DFT results

1. Ca2GaGe3 (P63/mmc): DFT (r2SCAN) energy of formation -0.51 eV per atom
2. CaLa2Ir3C3 (Pmmm, orthorhombic): a learned potential, which relaxed it where DFT didn't volume, as a learned potential alone relaxes it 18.21 Å³ per atom, formation energy, as a learned potential alone relaxes it -0.292 eV per atom, energy above rivals, as a learned potential alone relaxes it 177 meV per atom
3. LiMnRhO4 (Imma): r²SCAN+U+rVV10 calculated least direct gap 0.64 eV
4. CsMgScF6 (Imma, orthorhombic): DFT (r2SCAN) centre of the filled Cs p states -4.86 eV
5. MnS (P4/nmm, tetragonal): DFT (PBE) density 3.10 g/cm³, cohesive energy 4.13 eV/atom [observed: MnS (Fm-3m): density = 4 g/cm³ (green form); MnS (NaCl type, Fm-3m): cohesive energy = 182.6 kcal/mol]
6. Li2CuBN2 (I4/mmm, tetragonal): hybrid DFT (HSE06) volume 10.4 Å³ per atom
7. NbTa2C3 (I4/mmm, tetragonal): RPBE volume 11.4 Å³ per atom
8. Ti2BS (P63/mmc, hexagonal): DFT (r2SCAN) net moment 0.00 μB per atom
9. BaSc2Si3O10 (P21/m, monoclinic): DFT (r2SCAN) (remark: without LO-TO splitting) top optical phonon 1086 cm⁻¹
10. Lu3B2N3 (Cmmm, orthorhombic): DFT (r2SCAN) width of the clear window above the lowest plasmon 0.00 eV, width of the hyperbolic range of photon energy 0.83 eV, chroma C* 12, lightness L* 52, redness a* -1, yellowness b* -12
11. LiPd3Al6 (P-3m1, trigonal): DFT (r2SCAN) volume 15.9 Å³ per atom
12. fluorite-type HgF2: PET-OMAD-S (machine-learned potential) volume 14.1 Å³ per atom [observed: volume = 14.17 Å³/atom (diffraction)]
13. NaNSe3 (R-3c, rhombohedral): revPBE (remark: doubtful: it relaxed to a cell whose proportions differ from the given one's by over 8%) lowest optical phonon at the zone centre (negative if imaginary) -79.98 cm⁻¹
14. NeBe3AlF9 (R32, rhombohedral): DFT (r2SCAN) energy of formation -3.34 eV per atom
15. Tl2WO3F2 (Pmm2): DFT (r2SCAN) volume 19.9 Å³ per atom
16. ZnTe (F-43m): DFT (LDA) volume 26.7 Å³ per atom [observed: volume = 28.22 Å³/atom (diffraction)]
17. ThSbN (P4/nmm, tetragonal): PBEsol, harmonic lowest optical phonon at Γ (negative if imaginary) by PBEsol 50 cm⁻¹, highest phonon at Γ without the LO shift by PBEsol 476 cm⁻¹, lowest phonon among the waves that double the cell (negative if imaginary) by PBEsol 28 cm⁻¹, most imaginary phonon (negative, or 0 if there is none) by PBEsol 0 cm⁻¹, top of the phonon spectrum by PBEsol 600 cm⁻¹, mean phonon frequency by PBEsol 216 cm⁻¹
18. ordered Sr0.75Ca0.25F2 (Pm-3m, cubic): PBE0@PBE calculated band gap 9.87 eV
19. PdAuGaSb (P3m1, trigonal): DFT (PBEsol) volume 19.5 Å³ per atom
20. half-Heusler TiNiSi: SCAN calculated band gap 0.91 eV
21. NbWSi4 (P4/mmm), on the lattice of VWSi4: DFT (PBEsol) calculated band gap 0.00 eV
22. Ca2TiSnO6 (P21/c): an independent-particle absorption spectrum (r²SCAN, shifted to G0W0's gap) photon energy at which absorption reaches 1 per μm 4.52 eV, birefringence at 230 nm 0.126, refractive index at 230 nm 2.95, calculated height of the onset of absorption above the band gap 0.01 eV
23. alpha-PbO2: optB86b-vdW volume 14.0 Å³ per atom [observed: volume = 13.49 Å³/atom (diffraction)]
24. CoPdF4 (I41md, tetragonal): r²SCAN+U energy of formation -1.88 eV per atom
25. beta-Ga2O3 (C2/m, monoclinic), start: r²SCAN: G0W0 from r²SCAN least direct gap by G0W0 from r2SCAN 4.94 eV, excess of the least direct gap over the band gap by G0W0 from r2SCAN 0.09 eV [observed: smallest direct gap = 4.9 eV (β, ARPES)]
26. Hf2WO7 (C2, monoclinic): DFT (PBE) energy of formation -2.89 eV per atom
27. ordered VGa0.5Al2.5 (P-4m2, tetragonal): DFT (r2SCAN) net moment 0.00 μB per atom
28. K3S2 (Immm, orthorhombic): r²SCAN+rVV10 volume 33.2 Å³ per atom
29. Ba2FeTaO6 (Fm-3m, cubic): DFT (r2SCAN) net moment 0.00 μB per atom
30. NaLuO2 (R-3m): DFT (r2SCAN) density 7.31 g/cm³, energy above competing phases -141 meV/atom, cohesive energy 5.83 eV/atom
31. IrPt (P4/mmm, tetragonal): DFT (PBE) bulk modulus 298 GPa [observed: Ir0.5Pt0.5 (fcc solid solution, Fm-3m): bulk modulus = 321 GPa (300 K, synchrotron XRD in diamond anvil cell)]
32. Na3YCl6 (Fm-3m, cubic): hybrid DFT (HSE06) calculated least direct gap 5.20 eV